DFT results

CaHg2 [Fd-3m, No. 227] | DFT-PBE | volume: 26.4 Å³ per atom
LaAg [R-3m] | DFT (r2SCAN) | volume: 27.8 Å³ per atom [observed: LaAg (Pm-3m): volume = 26.58 Å³/atom (diffraction)]
Ti3RhN [P4/mmm] | DFT (r2SCAN) | volume: 13.2 Å³ per atom
AuSiBi [P2_13, No. 198] | DFT (r2SCAN) | volume: 22.5 Å³ per atom
Li4Rh2HgSi [R3m] | DFT (LDA) | volume: 13.0 Å³ per atom
HgInAlTe4 [I-4, No. 82] | DFT (r2SCAN) | volume: 34.4 Å³ per atom
GeB4O8 [Ccce] | r2SCAN+rVV10 | volume: 12.8 Å³ per atom
NaSbN2 [R-3m, No. 166] | DFT-PBEsol | volume: 12.6 Å³ per atom
CdI2 [P4_2/nmc, No. 137] | DFT-PBE | volume: 48.4 Å³ per atom [observed: CdI2 (P3m1): volume = 35.45 Å³/atom (diffraction)]
tetragonal Rb2KInF6 | hybrid DFT (HSE06) | volume: 19.2 Å³ per atom [observed: volume = 18.76 Å³/atom (270 K, diffraction)]
rocksalt SrO [Fm-3m, No. 225], +0.5% (111) biaxial strain | PBEsol+D3(BJ) | volume: 16.5 Å³ per atom [observed: unstrained SrO (Fm-3m): volume = 17.19 Å³/atom (298 K, diffraction)]
CsTi2(PO3F)2(PO4)F2 [P2/c] | DFT (r2SCAN) | volume: 15.9 Å³ per atom